compound, source, ordered moment [μB]
"CeMnAsO (P4/nmm, powder, for Ce, 2 K)", lab-measured, 1.08
"CeRhIn5 (P4/mmm, tetragonal HoCoGa5-type, for Ce, 1.5 K)", lab-measured, 0.54
"Tb3Co11B4 (P6/mmm, for Co)", lab-measured, 0.5